Ag2Br2Cl [C2/c] by r²SCAN+rVV10 => energy above hull (E_hull) 10 meV per atom, cohesive energy 2.58 eV per atom, density of states at the Fermi level 0.78 per eV per atom, bare Sommerfeld coefficient 9.25 mJ/(mol K²), ρ_calc 5.62 g/cm^3
CaSb2 [P2_1/m] by r²SCAN+rVV10 => energy above hull (E_hull) 0.0 meV per atom, cohesive energy 3.33 eV per atom, density of states at the Fermi level 0.20 per eV per atom, bare Sommerfeld coefficient 1.41 mJ/(mol K²), ρ_calc 5.47 g/cm^3, formation enthalpy with spin-orbit coupling -0.733 eV per atom; vs experiment: Sommerfeld coefficient = 1.779 mJ/(mol K²) (from 0.55 to 4 K, by heat capacity, on a single crystal)
NbMn4Ga [F-43m] by DFT-r2SCAN => energy above hull (E_hull) 163 meV per atom, cohesive energy 3.70 eV per atom, density of states at the Fermi level 0.77 per eV per atom, bare Sommerfeld coefficient 10.92 mJ/(mol K²), ρ_calc 7.86 g/cm^3
Ni3In2S2 shandite by DFT-r2SCAN => energy above hull (E_hull) 0.0 meV per atom, cohesive energy 4.01 eV per atom, density of states at the Fermi level 0.42 per eV per atom, bare Sommerfeld coefficient 6.93 mJ/(mol K²), ρ_calc 6.94 g/cm^3
Rh5Zn [Cmmm] by DFT-r2SCAN => energy above hull (E_hull) 59 meV per atom, cohesive energy 4.86 eV per atom, density of states at the Fermi level 1.23 per eV per atom, bare Sommerfeld coefficient 17.40 mJ/(mol K²), ρ_calc 11.71 g/cm^3
Ta4AuC2As [P-6m2] by DFT-r2SCAN => energy above hull (E_hull) 35 meV per atom, cohesive energy 7.24 eV per atom, density of states at the Fermi level 0.25 per eV per atom, bare Sommerfeld coefficient 4.80 mJ/(mol K²), ρ_calc 14.61 g/cm^3, formation enthalpy with spin-orbit coupling -0.574 eV per atom
La5Zr3N8 [R-3m] by DFT-r2SCAN => energy above hull (E_hull) 55 meV per atom, cohesive energy 6.34 eV per atom, density of states at the Fermi level 0.26 per eV per atom, bare Sommerfeld coefficient 9.6 mJ/(mol K²), ρ_calc 7.21 g/cm^3
Sc3Rh2Si3 [Cmcm] by DFT-r2SCAN => energy above hull (E_hull) 17 meV per atom, cohesive energy 5.71 eV per atom, density of states at the Fermi level 0.45 per eV per atom, bare Sommerfeld coefficient 8.40 mJ/(mol K²), ρ_calc 5.29 g/cm^3
MgPdAl [Pbcm] by DFT-r2SCAN => energy above hull (E_hull) 40 meV per atom, cohesive energy 3.76 eV per atom, density of states at the Fermi level 0.25 per eV per atom, bare Sommerfeld coefficient 1.80 mJ/(mol K²), ρ_calc 5.10 g/cm^3
Sr2CuAuAl4 [Amm2] by DFT-r2SCAN => energy above hull (E_hull) 16 meV per atom, cohesive energy 3.60 eV per atom, density of states at the Fermi level 0.40 per eV per atom, bare Sommerfeld coefficient 7.60 mJ/(mol K²), ρ_calc 5.03 g/cm^3, formation enthalpy with spin-orbit coupling -0.457 eV per atom
Ca2YPd9 [P4/mmm] by DFT-r2SCAN => energy above hull (E_hull) 34 meV per atom, cohesive energy 4.41 eV per atom, density of states at the Fermi level 0.64 per eV per atom, bare Sommerfeld coefficient 18.1 mJ/(mol K²), ρ_calc 9.10 g/cm^3
Ba8AgSn2 [C2/m] by DFT-r2SCAN => energy above hull (E_hull) 38 meV per atom, cohesive energy 2.76 eV per atom, density of states at the Fermi level 0.36 per eV per atom, bare Sommerfeld coefficient 9.3 mJ/(mol K²), ρ_calc 4.70 g/cm^3, formation enthalpy with spin-orbit coupling -0.431 eV per atom